DFT results

Crystal & Space group & System & Method & Remark & Volume [Å³/atom] & measured \\
\hline
Cs$_5$U$_2$S$_4$AtCl$_8$ & Immm & - & r2SCAN+rVV10 & - & 34.0 & - \\
Y$_6$IrSn$_2$ & P$\bar{6}$2m & - & r2SCAN meta-GGA & - & 27.7 & - \\
Ti$_2$CrSn$_4$ & P$\bar{1}$ & - & r2SCAN meta-GGA & - & 21.4 & - \\
Cu$_2$NiO$_4$ & C2/c & - & r2SCAN+U & - & 9.7 & - \\
BeZnTe2 & Pmn21 & - & r2SCAN meta-GGA & - & 25.5 & - \\
ZrSiC2 & P63mc & - & GGA-PBEsol & - & 13.1 & - \\
C$_8$H$_5$ClN$_4$ & P$\bar{1}$ & (001)-plane biaxial strain: +1% & CHGNet 0.3.0+D3(BJ) (machine-learned potential) & - & 11.2 & unstrained C8H5ClN4 (P-1): volume = 11.48 Å³/atom (187 K, diffraction) \\
TiW$_2$O$_8$ & P$\bar{3}$m1 & - & r2SCAN+rVV10 & - & 14.8 & - \\
KAuF$_4$ & I4/mcm & - & r2SCAN meta-GGA & - & 17.0 & volume = 17.01 Å³/atom (diffraction) \\
InAl$_2$P$_3$ & P3m1 & (0001)-plane biaxial strain: +0.5% & GFN1-xTB (tight binding) & - & 23.3 & - \\
Mg$_3$Rh$_3$Bi & R$\bar{3}$m & - & r2SCAN meta-GGA & - & 17.7 & - \\
Cm2H4Te & R-3m & - & r2SCAN meta-GGA & - & 14.7 & - \\
Ba$_2$TlPCl$_2$ & P$\bar{6}$m2 & under uniaxial strain of -1.5% in the [1$\bar{1}$00] direction & r2SCAN meta-GGA & - & 34.7 & - \\
PtGa & Pnma & - & r2SCAN meta-GGA & - & 16.7 & - \\
La2CuAu3Si4 & P-4m2 & - & r2SCAN meta-GGA & - & 19.1 & - \\
Ba$_2$AlBiO$_6$ & Fm$\bar{3}$m & - & SevenNet-0 (machine-learned potential) & - & 14.1 & - \\
HfZr$_2$Pt$_3$Zn$_3$ & Amm2 & - & HSE06 hybrid DFT & - & 17.4 & - \\
L12 Pd$_3$Pt & Pm$\bar{3}$m & - & r2SCAN meta-GGA & - & 15.0 & - \\
TlAc(SeO$_3$)$_2$ & R$\bar{3}$ & - & r2SCAN meta-GGA & - & 19.3 & - \\
MoGaO4 & Cmmm & - & GGA-PBEsol & - & 10.4 & - \\
Cr$_2$Ru$_5$Ir & Amm2 & - & r2SCAN meta-GGA & - & 13.5 & - \\
KYbBr$_3$ & Pm$\bar{3}$m & (111)-plane biaxial strain: -0.75% & ωB97X & - & 36.1 & - \\
TiFe4Pt & F-43m & - & r2SCAN meta-GGA & - & 13.0 & - \\
Ag4SiGeS6 & Cm & - & SevenNet-l3i5 (machine-learned potential) & - & 22.5 & - \\
RbTl2CdBr5 & I4/mcm & - & r2SCAN+rVV10 & - & 32.5 & - \\
Ca$_3$ZnCoO$_6$ & C2/c & - & r2SCAN+U & - & 11.3 & - \\
Ag$_2$PdPtS$_4$ & Pbam & - & r2SCAN meta-GGA & - & 19.3 & - \\
MgHg$_5$S$_5$Se & Cm & - & GGA-PBEsol & - & 25.4 & - \\
Sr$_4$GeSeBr$_2$ & P2/m & - & GGA-PBEsol & - & 32.4 & - \\
BaLi4P2 & R-3m & - & SCAN+rVV10 & doubtful: the cell isn't fully relaxed & 18.9 & - \\
SeOF$_2$ & P2$_1$ & - & r2SCAN+rVV10 & - & 13.5 & SeOF2 (Pca21): volume = 16.44 Å³/atom (diffraction) \\
Mg2VN2 & P-3m1 & - & r2SCAN meta-GGA & - & 11.7 & - \\